First-principles data

Pb4FeSb6S14 [P21/c] by DFT (r2SCAN) => shear modulus (isotropic average) 14.2 GPa, tensile modulus (isotropic) 36.6 GPa, ν_iso 0.290, C11 44.1 GPa, C12 17.8 GPa, C13 27.1 GPa
LaSbOTe2 [P4/nmm] by hybrid DFT (HSE06) => computed band gap in the presence of spin-orbit coupling 0.00 eV
Ti5PdPt2 [P-4m2] by DFT (r2SCAN) => C11 291 GPa, C12 115 GPa, C13 115 GPa, C33 334 GPa, C44 66.4 GPa, C66 60.5 GPa
ZrCu5 [P6/mmm] by DFT (r2SCAN) => plasma energy 4.66 eV, rms band velocity at the Fermi level 3.45 ×10⁵ m/s, ρ·λ 8.64 ×10⁻¹⁶ Ω m², smallest principal plasma frequency 4.31 eV, highest plasma frequency ωp in any direction 5.27 eV, product of resistivity and electron mean free path along the most favourable axis 7.01 ×10⁻¹⁶ Ω m²
Fr3Be2F8 [R-3m] by DFT (r2SCAN) => net spin moment μS from a spin-orbit calculation 0.90 μB per formula unit
BaMgO2 [Cmcm], native O interstitial, growth conditions giving the lowest defect formation energy by r2SCAN with HSE06 band edges (remark: further charges may be stable) => defect formation energy at the valence band maximum (q = 0) 1.40 eV, defect formation energy at the valence band maximum (q = -1) 4.14 eV, defect formation energy at the valence band maximum (q = -2) 7.48 eV
InGa3N4 [P3m1], at 300 K by DFT (r2SCAN) => size of cubic forces relative to harmonic forces in per cent for classical thermal motion 15, percent of heat-carrying phonon scattering due to four-phonon processes 5, percentage contribution of tunneling to thermal conductivity 0.00
B7As3Sb4 [R3], (0001)-plane biaxial strain: -1.2% by GLLB-SC => computed direct gap Eg,dir 2.211 eV
TiBrCl [Pmn21] by hybrid DFT (HSE06) => max abs(m) in Ti atomic spheres 1.54 μB
AcCuSeS [P21/c] by DFT (r2SCAN) => principal EFG component Vzz at the Cu site 2.37 ×10²¹ V/m², Cu quadrupolar asymmetry parameter ηQ 0.49, absolute value of eQV_zz/h at the copper nucleus 12.6 MHz, highest nuclear quadrupole resonance frequency of copper 6.56 MHz, principal EFG component Vzz at the Ac site -22.2 ×10²¹ V/m², Ac quadrupolar asymmetry parameter ηQ 0.25
SbB2O4F [P32] by DFT (r2SCAN) => principal EFG component Vzz at the Sb site -24.6 ×10²¹ V/m², Sb quadrupolar asymmetry parameter ηQ 0.15, absolute value of eQV_zz/h at the antimony nucleus 323 MHz, highest nuclear quadrupole resonance frequency of antimony 96.5 MHz, principal EFG component Vzz at the F site 14.5 ×10²¹ V/m², F quadrupolar asymmetry parameter ηQ 0.17
C2H6OSe [P-1] by r2SCAN+rVV10 => volume 9.4 Å3/atom [measured: volume = 10.06 Å³/atom (173 K, diffraction)]
AgSbTe2 [P-421m] by r2SCAN+rVV10 => magnetic moment per atom 0.00 μB per atom
Cd4Se2STe [Pm] by DFT (LDA) => volume 27.5 Å3/atom
YCo2Ga3 [P6/mmm] by DFT (r2SCAN) => lightness in the CIE L*a*b* color space 74, a* value 8, yellowness (b*) 6, C* (CIELAB color) 10
Mg2Rh3Zn [Cmmm] by DFT (r2SCAN) => width of the hyperbolic region 0.00 eV, mean imaginary part of the interband dielectric function from 800 to 2500 nm 19